First-principles data

crystal  symmetry  method  DFT+DMFT mass enhancement factor  DMFT electronic specific heat coefficient per formula unit [mJ/(mol K²)]  largest instantaneous local magnetic moment along one axis from DMFT [μB]  largest long-lived local moment of the paramagnet along a single axis from dynamical mean-field theory [μB]  paramagnetic DMFT band gap [eV]  measured
Sr2RhO4  I4/mmm  PBEsol+DMFT at 600 K, paramagnetic  1.53  18.1  1.37  0.42  0.0  Sr2RhO4 (I41/acd): Sommerfeld coefficient = 17.71 mJ/(mol K²) (from 1.5 to 7 K, from the heat capacity, on a single crystal)